Calculated properties

Formula, Space group, Case, experiment, Functional, Remark, Result
Cr (110)–scheelite-structured CaMoO4 (001) interface, -, -, -, r2SCAN+rVV10 with HSE06 band edges, -, electron injection barrier 0.58 eV
KLiO, "Cmce, #64", -, -, DFT-r2SCAN, -, E_above_hull 8 meV/atom; cohesive energy 3.32 eV per atom; mass density 2.36 g/cc
ScTa2S6, C2/m, -, -, r2SCAN+rVV10, -, average interband dielectric loss factor ε″ over the 800–2500 nm band 2.0
HfMoN2, "P312, #149", -, -, optB88-vdW, -, electronic DOS in a window of about ±0.4 eV centered on the Fermi energy 0.338 states/eV per atom
AgIn4SbSe8, "R3m, #160", -, -, r2SCAN+rVV10, -, Ag–Se nearest-neighbor distance 2.59 Å; In–Se nearest-neighbor distance 2.61 Å; Sb–Se nearest-neighbor distance 2.75 Å
Ti2Rh, I4/mmm, +0.5% biaxial strain in the (100) plane, -, DFT-r2SCAN, -, electronic DOS in a window of about ±0.2 eV centered on the Fermi energy 0.439 states/eV per atom; Fermi-surface average of vF 4.274 10⁵ m/s; E(ε) − E(0) 0.780 meV/atom; mean in-plane stress σ∥ (positive = tensile) 1.576 GPa
Li2SnSSe2, "Imm2, #44", -, -, MS0, -, direction-averaged hole mass mh (harmonic mean) 0.991 mₑ
Ag3AuSe2, "R32, #155", -, -, PET-OMat-S (machine-learned potential), -, lowest zone-center optical phonon frequency (negative if imaginary) 36.00 cm-1
Fe2As, "P4/nmm, #129", -, volume = 13.10 Å³/atom (diffraction), optB88-vdW, -, volume per atom 13 A^3/atom
alpha-Se2Br2, -, -, -, r2SCAN+rVV10 shifted to the HSE06 gap, -, static refractive index n(0) 2.52; electronic contribution to the dielectric constant 6.34; RI at 589 nm 2.85; Δn(λ → ∞) 0.428; optical anisotropy Δn (589 nm) 0.516; direct-transition absorption onset at α = 1 × 10⁴ cm⁻¹ 2.59 eV
MgPb2I6, "C2/m, #12", "two-dimensional (2D) nanosheet, 1-layer-thick film", -, MACE-MPA-0+D3(BJ) (machine-learned potential), -, energy of cleavage 0.2 J m-2
NaNbO3, "P4mm, #99", -, -, DFT-PBEsol, doubtful: two programs disagree under PBEsol, lowest zone-center optical phonon frequency (negative if imaginary) -49.75 cm-1
CeBi2O4Te, "P4/mmm, #123", -, -, r2SCAN+U, -, orbital-resolved DOS at EF for Ce 5d (eV⁻¹ per Ce atom) 0.009; orbital-resolved DOS at EF for Ce 4f (eV⁻¹ per Ce atom) 2.26; orbital-resolved DOS at EF for Bi 6s (eV⁻¹ per Bi atom) 0.001; orbital-resolved DOS at EF for Bi 6p (eV⁻¹ per Bi atom) 0.005; orbital-resolved DOS at EF for O 2p (eV⁻¹ per O atom) 0.008; orbital-resolved DOS at EF for Te 5s (eV⁻¹ per Te atom) 0.001
C5H4CoNO3P, "P21/c, #14", -, -, r2SCAN+rVV10, -, c-axis hole effective mass 11 mₑ
CrAu8Zn2, "C2/m, #12", -, -, DFT-r2SCAN, -, total magnetic moment per atom 0.4 μB per atom
Li2CuRhF8, "Cmmm, #65", -, -, r2SCAN+U, -, average Bader charge of Li 0.93 e; average Bader charge of Cu 1.45 e; average Bader charge of Rh 2.03 e; average Bader charge of F -0.67 e
Ca4MnO5, I4/m, -, -, DFT-HSE06, -, electronic contribution to the dielectric constant 3.56; refr. index 1.89; refractive index anisotropy (Δn) 0.011; below-bandgap Fresnel reflectance 0.094; electronic polarizability 14.5 Å³ per formula unit
Ta3Mo3Al2C4, "P3m1, #156", -, -, DFT-PBEsol, -, volume per atom 13 A^3/atom
Sc3Si, Pm-3m, -, -, DFT-r2SCAN, -, volume per atom 20 A^3/atom
CuMgNi2O4, "I4/mcm, #140", -, -, r2SCAN+U, -, largest altermagnetic splitting between spin-up and spin-down bands 0.82 eV; average altermagnetic (AM) splitting of opposite-spin bands 0.273 eV; energy gain of the most stable altermagnetic configuration over the lowest non-altermagnetic one 13.5 meV per magnetic atom
BaMg2S3(010) slab, "Immm, #71", t_film = 5.2 Å, -, DFT-HSE06, -, mean distance to the closest neighbouring atom 2.564 Å; slab thickness between the outermost nuclei 2.953 Å; min. internuclear distance 2.442 Å
La6Rh2Sn, C2/m, -, -, DFT-r2SCAN, -, "unscreened plasma frequency 2.83 eV; root-mean-square Fermi velocity 3.26 ×10⁵ m/s; product of resistivity and mean free path 21.4 ×10⁻¹⁶ Ω m²; ωp,min 2.65 eV; max. plasma freq. 3.08 eV; figure of merit ρλ along the optimal transport axis 18.4 ×10⁻¹⁶ Ω m²"
Hf2ON2, "P1, #1", -, -, DFT-r2SCAN, -, CBM effective mass 0.75 mₑ
LaCeAg2Sb4, P4mm, -, -, r2SCAN+rVV10, -, magnetisation μ0M 0.043 T; spin polarization of the density of states at the Fermi level 43 %